Computed values

r2SCAN+rVV10 run on AuSbCl6 (P-1) finished: mean Bader charge on gold atoms = 0.49 e, mean Bader charge on antimony atoms = 2.25 e, mean Bader charge on chlorine atoms = -0.46 e
r²SCAN run on Be8RhTa3 (P3m1) finished: average Bader volume of Ta = 16.8 Å^3, average Bader volume of Rh = 21.4 Å^3, average Bader volume of Be = 7.3 Å^3
HSE run on β-dichromium nitride (P-31m) finished: minimum optical phonon frequency ω_min at the Γ point (imaginary modes negative) = 168.2 1/cm
r2SCAN+rVV10 run on Au(001)/corundum-type Al2O3(0001) interface (remark: this method failed a lab check: a work of adhesion's change between two substrates) finished: work of separation = 0.980 J m-2, min(W_sep, 2γ_metal) = 0.980 J m-2, equilibrium contact angle = 107 deg [experiment: Au on Al2O3 (α): work of adhesion 0.53 J/m² (solid metal, hydrogen atmosphere, high temperature, contact angle)]
r²SCAN run on In2PtNiMg4 (P-6m2) finished: computed electronic band gap Eg with SOC included = 0.00 eV
HISS run on NiPrSi (I41md) finished: magnetic moment per atom = 0.70 μB per atom
r2SCAN+rVV10 run on ScBeKTe3 (Cmcm) finished: convex hull distance ΔE_hull = 23 meV atom⁻¹, cohesive energy per atom = 3.88 eV atom⁻¹, mass per unit volume = 4.50 g/cm³, formation energy with SOC = -1.111 eV atom⁻¹
HSE run on wurtzite GaSb (P63mc) finished: computed minimum vertical gap between the valence and conduction bands = 0.74 eV [experiment: GaSb (P63mc): band gap 0.84 eV (nanostructure, monochromated valence EELS onset)]